Simulation summary

Task: estimate the HSE06 + SOC result for electrons in the conduction band of hexagonal AgAlO<sub>2</sub> in #194.
Answer: (PF/τ)_max (300 K) 4.2 ×10¹⁰ W/(m K² s), (PF/τ)_max (600 K) 12 ×10¹⁰ W/(m K² s) and (PF/τ)_max (900 K) 20 ×10¹⁰ W/(m K² s)

Q: What does r2SCAN with HSE06 band edges give for N on O's site in rutile GeO2 in P42/mnm?
A: The unpaired electron count at charge 0 is 1 and the unpaired electron count at charge -1 is 0.00.

Q: What does r2SCAN+rVV10 give for GeSiTe3 in P-31m?
A: The one-dimensional rms displacement of Ge atoms at 0 K is 0.051 Å, the one-dimensional rms displacement of Si atoms at 0 K is 0.052 Å and the one-dimensional rms displacement of Te atoms at 0 K is 0.042 Å.

Experimentally, Tl (P63/mmc) has a shear modulus of 2.71 GPa, a Young's modulus of 7.9 GPa, a Poisson's ratio of 0.45 (polycrystal, 295 K), a C11 of 40.8 GPa (hexagonal, single crystal, 298 K, adiabatic), a C12 of 35.4 GPa (single crystal, 300 K, ultrasonic pulse-echo) and a C13 of 29 GPa (single crystal, 300 K).
Task: estimate the HSE result for Tl in P63/mmc.
Answer: isotropic shear modulus 8.23 GPa, aggregate Young's modulus 22.7 GPa, orientation-averaged Poisson's ratio 0.378, elastic stiffness c11 38.0 GPa, elastic stiffness c12 27.3 GPa and elastic stiffness c13 23.6 GPa

Q: What does r²SCAN give for monoclinic K<sub>2</sub>RbSc<sub>3</sub>Se<sub>6</sub> in #8?
A: The E<sub>form</sub> is -1.86 eV per atom.

Task: estimate the r²SCAN result for SrZnMoF7 in P21/c.
Answer: shear elastic modulus 15 GPa and Young's modulus of elasticity 41 GPa

Q: What does r²SCAN give for a (001)-oriented surface of orthorhombic BeRb<sub>2</sub>Se<sub>4</sub>Zn<sub>2</sub> in #72?
A: The E<sub>surf</sub> is 0.30 J/m².

Q: What does r²SCAN give for marcasite-type RuP2 in Pnnm?
A: The K<sub>0</sub> is 200 GPa.